Simulation summary

BiCaCl₆In (space group P-31c) / r²SCAN shifted to the HSE06 gap+SOC / computed optical absorption onset relative to Eg 0.02 eV / direct-transition absorption onset at α = 10 × 10⁴ cm⁻¹ 2.83 eV / α at 589 nm (direct transitions only) 0.00 per μm / ideal solar cell efficiency for a 0.5 μm thick absorber with direct absorption only 9.5 %
SrPt2Si (space group P6222) / DFT (r2SCAN) / ΔSC 0.059 meV / superconducting London penetration depth 85 nm / ξ 930 nm / renormalized Sommerfeld coefficient γ0(1 + λep) 5.6 mJ/(K² mol of formula units) / D(EF) including both spins 0.41 per eV per atom / ωp 2.8 eV
AlFe₃Ni₁₂ (space group P4/mmm) / DFT (r2SCAN) / ρλ figure of merit along the worst transport axis 13.6 ×10⁻¹⁶ Ω m² / transport spin polarization Pt 65 %
baddeleyite-type HfO₂, vacancy–vacancy defect pair (V(O)–V(O)) / PBE0 / transition level (4+/3+) above Ev 3.53 eV / triple donor level (3+/2+) above Ev 3.84 eV / double donor level (2+/+) above Ev 4.00 eV / donor level (+/0) above Ev 4.50 eV / acceptor level (0/−) above Ev 5.30 eV / double acceptor level (−/2−) above Ev 5.69 eV
In₂S₅Te (space group P1) / r²SCAN+rVV10 / conduction-band effective mass 1.00 m_0
La4RuCd (space group F-43m) / DFT (r2SCAN) (remark: has imaginary modes) / lowest phonon frequency ω_min (imaginary shown as negative) -27 cm-1 / ω_max 140 cm-1
orthorhombic EuF₃ / hybrid DFT (HSE06) / a 6.632 Å / lattice parameter b 7.031 Å / unit-cell parameter c 4.406 Å [observed: a = 6.616, b = 7.013, c = 4.392 Å (diffraction, on the paper's own axes)]
BaMgRuGa2 (space group P4/mmm) / DFT (r2SCAN) / shear elastic modulus 37.6 GPa / modulus of elasticity 95.3 GPa / Poisson coefficient 0.27 / mass density 5.61 g/cm3 / bulk modulus 68.2 GPa / universal anisotropy index (5G_V/GR + KV/KR − 6) 3.3
BiSe₄Ta (space group I4₁/a) / MACE-MPA-0 (machine-learned potential) (remark: without LO-TO splitting) / highest-frequency Γ mode without LO–TO splitting 220 cm-1
Ge₅Ir₄ (001) surface (space group P-4c2), top layer half a layer of IrGe₂, then Ir / DFT (r2SCAN) / surface relaxation Δz of the outer Ge atoms (relative to the slab center, outward positive) -0.06 Å / surface relaxation Δz of the outer Ir atoms (relative to the slab center, outward positive) -0.22 Å
In₂Se₂Te (space group I4₁md), selenium interstitial (Seᵢ) / r²SCAN+rVV10 with HSE06 band edges (remark: further charges may be stable) / transition level (0/2−) above Ev 1.96 eV / transition level (0/2−) below Ec 0.24 eV
Cu₂IrMg₃Y₃ (space group P-62m) / DFT (r2SCAN) / V/N 21.3 Å3/atom
Ca2CmO4 (space group Pbam) / DFT (r2SCAN) / effective mass of holes in the a direction 1.8 m_0 / hole effective mass along [001] 2.2 m_0
ScAsSe3 (space group R3m), temperature: 300 / Boltzmann equation in r²SCAN+rVV10 / average κL at 300 K (BTE, r2SCAN) 2.19 W/m-K / minimum over directions of the lattice thermal conductivity (LTC) at 300 K using r²SCAN with a dispersion correction 0.91 W/m-K / κph anisotropy ratio (max/min, 300 K, r2SCAN-BTE) 3.14 / mean fractional phonon linewidth ⟨Γ/ω⟩ at T = 300 K from vdW-corrected r²SCAN 4.8 % / ratio of coherence conductivity κc to total lattice thermal conductivity κL at 300 K (BTE with the r2SCAN functional) 9.87 %
Ag₂Ca₅Sb (space group I4/mcm) / DFT (r2SCAN) / avg. Bader vol. (Ca) 17.8 Å3 / avg. Bader vol. (Ag) 44.4 Å3 / avg. Bader vol. (Sb) 60.1 Å3
monoclinic NbSe₃(10-1) grown on orthorhombic CuSbS₂(001) / r²SCAN+rVV10 / shortest interfacial contact distance 2.50 Å / interfacial dipole -0.29 eV
Si₀.₅Ge₀.₅/Ge heterojunction on Si₀.₅Ge₀.₅(001) / HSE06+SOC / conduction band offset of Ge with respect to Si₀.₅Ge₀.₅ 0.238 eV / valence band offset of Si₀.₅Ge₀.₅ with respect to Ge -0.525 eV / computed Eg(Si₀.₅Ge₀.₅) 0.968 eV / computed Eg(Ge) 0.681 eV
Al₃LiN₄Sr (space group P-1) / BLYP / E_form -1.27 eV/atom
ScNi₂Ga/c-BN(001) interface / DFT (r2SCAN) / interfacial energy 2.86 J/m2
CaMgO₅Rh₂ (space group Pnnm) / DFT (r2SCAN) / total magnetic moment per atom 0.00 μB/atom
Mg2Cd3S3Te2 (space group R3m) / PET-OMat-S+D3(BJ) (machine-learned potential) / compression modulus 48 GPa
SrCa2As2 (space group P-3m1), at 300 K / r²SCAN+rVV10 / intragrain lattice thermal conductivity along a for a grain size of 100 nm 2.5 W/m-K / lattice thermal conductivity along the b axis within a single 100 nm grain 2.5 W/m-K / intragrain lattice thermal conductivity along c for a grain size of 100 nm 2.8 W/m-K
tetragonal AlInAs₂(112) [zincblende (110)] grown on tetragonal InGaP₂(100) [zincblende (110)], fit 3 / r²SCAN+rVV10 / work of separation 1.79 J/m2 / shortest interfacial contact distance 2.37 Å / interfacial dipole -0.27 eV
As₄Pt₃Zr₃ (space group I-43d) / DFT (r2SCAN) / band gap pressure coefficient 8.2 meV/GPa / computed slope of Eg versus the natural logarithm of volume -1.25 eV / computed aV (lowest direct gap) -0.99 eV / bulk modulus 154 GPa
F₂SeTeY₂ (space group C2/m) / DFT (LDA) / hole eff. mass (directional harmonic avg.) 0.324 m_0
Ga(010)/Sc₂O₃(110) (bixbyite type) stack / r²SCAN+rVV10 (remark: this method failed a lab check: a work of adhesion's change between two substrates) / work of separation 0.87 J/m2 / work of adhesion (limited to the metal's work of cohesion) 0.87 J/m2 / contact angle 110 degrees
Mg3BN3 (space group P63/mmc), -1.5% biaxial strain in the (0001) plane / hybrid DFT (HSE06) / lowest q = 0 optical phonon frequency ν_opt (minus sign if imaginary) 54.68 cm-1
Hf4CoNi3 (space group Pmm2) / DFT (r2SCAN) / E_form -0.45 eV/atom
SSc₂Te (space group R3m), (11-20) biaxial strain, ε = -2% / BEEF-vdW / Fermi velocity averaged over the Fermi surface 2.579 10⁵ m/s / energy difference ΔE with respect to the unstrained lattice 9.045 meV/atom / mean in-plane stress σ∥ (positive = tensile) -3.371 GPa
Pd8Ag (space group I4/mmm) / DFT (r2SCAN) / principal component of the electric field gradient at the silver site -0.39 ×10²¹ V/m² / asymmetry parameter of the electric field gradient at Ag 0.00
Al₃CoTi₂ (space group P6₃/mmc) / GAM / E_form -0.43 eV/atom
NiPtZn (space group Amm2) / DFT (r2SCAN) / 3d orbital population per Ni atom (occupied states) 8.9 / EF-referenced center of mass of the occupied Ni 3d partial DOS -1.51 eV / 5d orbital population per Pt atom (occupied states) 9.2 / EF-referenced center of mass of the occupied Pt 5d partial DOS -3.55 eV / 3d orbital population per Zn atom (occupied states) 10 / EF-referenced center of mass of the occupied Zn 3d partial DOS -7.40 eV